Ba₂ScAgO₄ (#123), Cd dopant on a Sc site (CdSc), 1 in 4 by r²SCAN => calculated maximum gap around the Fermi energy 1.949 eV, calculated occupied-unoccupied gap 0.000 eV
chalcopyrite CdSiAs₂, Ge dopant on an As site (GeAs), 1 in 16 by DD-RSH-CAM => calculated maximum gap around the Fermi energy 0.727 eV, calculated occupied-unoccupied gap 0.394 eV, net μ_spin per cell 1 Bohr magnetons, maximum spin magnetic moment on a single atom 0.212 Bohr magnetons [measured: undoped CdSiAs2 (I-42d): band gap 1.6 eV]
Hg₂SiTe₄ (#82), Zn dopant on a Hg site (ZnHg) (site 2 of 2), 1 in 10 by HSE06 => calculated maximum gap around the Fermi energy 1.355 eV, calculated occupied-unoccupied gap 1.355 eV
Ca2PtO4 (Pbam), neutral O vacancy (next to 4 Ca and 1 Pt), 28-atom cell by LDA => calculated maximum gap around the Fermi energy 0.940 eV, calculated occupied-unoccupied gap 0.940 eV